DFT results

| Formula | Space group | System | Functional | Average volume per atom [A^3/atom] | measured |
|---|---|---|---|---|---|
| C2H2O4·2H2O | P2_1/c | - | r2SCAN+rVV10 | 8 | volume 8.77 Å³/atom (diffraction) |
| rubidium lithium rhodium hydride Rb2LiRhH6 | P-3m1 | - | r²SCAN | 15 | - |
| ZrTiN2 | Pmmn | - | PET-OMAD-S (machine-learned potential) | 11 | - |
| Ni4Sn5Ge3 | P-43m | - | optB86b-vdW | 19 | - |
| lithium cerium cobalt oxide Li2CeCoO4 | I-42m | - | r2SCAN+U | 11 | - |
| Mn2Co2IrPtAl2 | P-4m2 | - | r²SCAN | 13 | - |
| Y-Mg-Ag compound YMg6Ag4 | P-6m2 | - | r²SCAN | 21 | - |
| GeBPO5 | P2_1/c | - | r2SCAN+rVV10 | 12 | - |
| tetragonal LaOCl | P4/nmm | - | HSE06 | 20 | volume 19.47 Å³/atom (293 K, diffraction) |
| sodium indium plutonium bromide NaIn2PuBr6 | R3 | - | r2SCAN+rVV10 | 34 | - |
| HfZrTiSe4S2 | Cm | - | rVV10 | 24 | - |
| lanthanum copper germanide LaCuGe2 | R-3m | - | PET-OMat-S (machine-learned potential) | 21 | - |
| TlAlS2 | C2/c | - | GGA-PBEsol | 24 | - |
| copper bismuth sulfide CuBiS2 | R-3m | - | WC | 27 | CuBiS2 (Pnma): volume 21.85 Å³/atom (diffraction) |
| TaVWRu | F-43m | - | r²SCAN | 15 | - |
| AuSc6Se3S2 | C2/m | - | r²SCAN | 20 | - |
| Fe-Co-Pd compound Fe10CoPd | C2/m | +1% uniaxial strain along [010] | EAM (force field) | 12 | - |
| lanthanum mercury antimonide La3Hg3Sb4 | I-43d | - | r2SCAN+D4 | 29 | - |
| strontium zirconium nitride SrZrN2 | I-42d | - | PET-MAD-S 1.6 (machine-learned potential) | 18 | - |
| Pr2CCl2 | R-3m | - | r2SCAN+rVV10 | 25 | - |
| CaAuSi2 | P63/mmc | - | r2SCAN+rVV10 | 20 | - |
| bismuth selenide Bi2Se | P-3m1 | - | r2SCAN+rVV10 | 32 | - |
| calcium vanadium oxide Ca2VO4 | I4/mmm | - | GGA-PBEsol | 12 | - |
| lanthanum rhodium indium germanide La7Rh5In6Ge3 | P-6 | - | r²SCAN | 24 | - |